First-principles data

formula	space group	functional	shear modulus (isotropic average) [GPa]	orientation-averaged Young's modulus [GPa]	isotropic Poisson's ratio	elastic stiffness c11 [GPa]	elastic stiffness c12 [GPa]	elastic stiffness c13 [GPa]	experiment
silver (Ag)	No. 225	rev-vdW-DF2	30.4	83.0	0.367	125	92.9	92.9	shear modulus 30.3 GPa (fcc), Young's modulus 83 GPa (fcc), Poisson's ratio 0.37 (fcc, 298 K), C11 120 GPa (fcc, single crystal, 298 K), C12 93.4 GPa (fcc, 298 K)
portlandite slaked lime	-	revTPSS	19.0	46.8	0.231	99.2	30.8	5.7	shear modulus 21.2 GPa (single crystal, Brillouin scattering), Young's modulus 51.4 GPa (single crystal, Brillouin scattering), Poisson's ratio 0.225 (portlandite, polycrystal average from single-crystal elastic constants, Brillouin spectroscopy), C11 99.28 GPa (portlandite), C12 32 GPa (portlandite, single crystal, Brillouin spectroscopy), C13 8.4 GPa (single crystal, Brillouin scattering)
lead (Pb)	No. 225	revTPSS	13.9	38.1	0.366	56.7	42.8	42.8	shear modulus 5.4 GPa (polycrystal, rolled), Young's modulus 16 GPa (thin rod), Poisson's ratio 0.43 (298 K), C11 46.6 GPa (single crystal, 293 K, ultrasonic), C12 42.3 GPa (at room temperature, on a single crystal)
B2 MgAg	No. 221	vdW-DF-cx	30.9	80.8	0.309	88.3	61.4	61.4	C11 83.8 GPa (beta', single crystal, 300 K), C12 56.35 GPa (beta', single crystal, 300 K)
cubic trivanadium silicide	-	LDA	43.6	123	0.408	246	212	212	Young's modulus 213 GPa (ultrasonic), Poisson's ratio 0.298, C11 233.6 GPa (single crystal, 77 K, ultrasonic), C12 151 GPa (A15, single crystal, 77 K)
zinc-blende gallium phosphide	No. 216	AM05	53.9	133	0.232	133	57.1	57.1	shear modulus 56.5 GPa, Young's modulus 142 GPa, Poisson's ratio 0.31 (single crystal), C11 141.2 GPa (zincblende, single crystal, 300 K, n-type, 1-8e16 cm-3), C12 62.53 GPa (zincblende, single crystal, 300 K, n-type, 1-8e16 cm-3)
ZrB12	Fm-3m	revPBE+D3	217	503	0.157	455	139	139	C11 443 GPa (low-temperature measurement), C12 129 GPa (low-temperature measurement)
tetrahedrite Cu₁₂Sb₄S₁₃	-	BEEF-vdW	13.0	35.9	0.375	66.0	38.9	38.9	Young's modulus 34 GPa (tetrahedrite, synthetic), Poisson's ratio 0.34 (tetrahedrite, synthetic)
rock-salt potassium fluoride	-	r2SCAN+D3	18.7	48.2	0.286	84.4	14.1	14.1	shear modulus 16.7 GPa (isotropic average of measured elastic constants), Young's modulus 41 GPa, Poisson's ratio 0.275 (isotropic average of measured elastic constants), C11 65.6 GPa (single crystal, 300 K), C12 14.6 GPa (single crystal, 300 K)
cobalt disulfide (CoS₂)	No. 205	GGA-PBE	73.5	182	0.242	216	68.2	68.2	-